Simulation summary

- Sr3Cd2SnGe (space group C2/m): DFT (r2SCAN) volume 32.1 Å³/atom
- tetragonal Ag₄Au₄Sn (space group I4/mmm, tetragonal): MACE-MPA-0 (machine-learned potential) volume 18.7 Å³/atom
- orthorhombic MoW₂ (space group Cmcm, orthorhombic), +0.8% biaxial strain in the (001) plane: DFT-PBEsol volume 15.7 Å³/atom
- orthorhombic germanium carbide (space group Ama2, orthorhombic): DFT-PBEsol volume 15.7 Å³/atom
- monoclinic Hg₂P₄Sr₃ (space group C2/m, monoclinic): DFT (r2SCAN) volume 24.9 Å³/atom
- orthorhombic Ge₄Ni₃RuSr₂ (space group C222, orthorhombic): HSEsol volume 17.5 Å³/atom
- KNa4Cl5 (space group R-3m): r2SCAN+rVV10 volume 23.0 Å³/atom
- orthorhombic Pt₂W (space group Immm, orthorhombic), at 4 GPa: rev-vdW-DF2 volume 15.1 Å³/atom
- tetragonal Co₂FeRuSc₂Zr₂ (space group I4mm, tetragonal): DFT (r2SCAN) volume 15.8 Å³/atom
- orthorhombic GeHfRh (space group Pnma, orthorhombic): DFT (r2SCAN) volume 16.3 Å³/atom
- tetragonal Ba₂Ga₂KMg₂NaSe₈ (space group P4̄, tetragonal): DFT (r2SCAN) volume 28.4 Å³/atom
- orthorhombic AgAl₂Mg₈ (space group Immm, orthorhombic): DFT (r2SCAN) volume 20.8 Å³/atom
- orthorhombic B₂NP (space group Pmc2₁, orthorhombic), -3.6% biaxial strain in the (100) plane: GFN1-xTB (tight binding) volume 8.3 Å³/atom
- rock-salt SnSe (space group Fm-3m): DFT (LDA) volume 25.6 Å³/atom [lab value: volume 27.27 Å³/atom (diffraction)]
- hexagonal CuPrSi (space group P6₃/mmc, hexagonal): DFT (r2SCAN) volume 20.7 Å³/atom [lab value: volume 20.35 Å³/atom (diffraction)]
- rhombohedral CBBF (space group R32, rhombohedral): r2SCANh volume 13.6 Å³/atom [lab value: volume 13.58 Å³/atom (293 K, diffraction)]
- trigonal BiNp₂O₉Tl₃ (space group P3̄m1, trigonal): r2SCAN+U volume 16.3 Å³/atom
- La4RhPSe2 (space group P2/m): r2SCAN+rVV10 volume 27.8 Å³/atom
- orthorhombic BiPt₂Ra₆Tl (space group Pmn2₁, orthorhombic): r2SCAN+rVV10 volume 44.7 Å³/atom
- monoclinic AgCl₈K₂Pu (space group P2/m, monoclinic): r2SCAN+rVV10 volume 30.0 Å³/atom
- triclinic As₂Ga₅InP₄ (space group P1, triclinic): PET-OMat-S (machine-learned potential) volume 22.7 Å³/atom
- V3Al (space group Pm-3n), +1.5% uniaxial strain along [110]: DFT-PBEsol volume 13.4 Å³/atom
- orthorhombic GeMn₄Si₃Sr₂ (space group Amm2, orthorhombic), at 2 GPa: DFT-PBEsol volume 16.8 Å³/atom
- Mg2HgGe (space group Fm-3m): DFT (r2SCAN) volume 20.0 Å³/atom